With a learned potential, on a structure that the potential relaxed and DFT didn't, we obtain for Zr₂₅Pd₃Ge₁₂ in No. 193 a V_MLIP (MLIP-relaxed geometry, not DFT-relaxed) of 19.55 Å³/atom, an E_f (MLIP energy and geometry, not DFT-relaxed) of -0.760 eV per atom and a MLP-predicted formation energy with respect to competing phases for a structure relaxed by the MLP only, without DFT of 46 meV atom⁻¹.

Calculations on LiTlGe in No. 62 with a learned potential, on a structure that the potential relaxed and DFT didn't yield a V_MLIP (MLIP-relaxed geometry, not DFT-relaxed) of 21.77 Å³/atom, an E_f (MLIP energy and geometry, not DFT-relaxed) of 0.011 eV per atom and a MLP-predicted formation energy with respect to competing phases for a structure relaxed by the MLP only, without DFT of 209 meV atom⁻¹.

With a learned potential, on a structure that the potential relaxed and DFT didn't, we obtain for BiNbO₄ in No. 146 a V_MLIP (MLIP-relaxed geometry, not DFT-relaxed) of 19.67 Å³/atom, an E_f (MLIP energy and geometry, not DFT-relaxed) of -2.011 eV per atom and a MLP-predicted formation energy with respect to competing phases for a structure relaxed by the MLP only, without DFT of 229 meV atom⁻¹. In the lab, BiNbO4 (P-1) shows a volume of 13.55 Å³/atom (diffraction).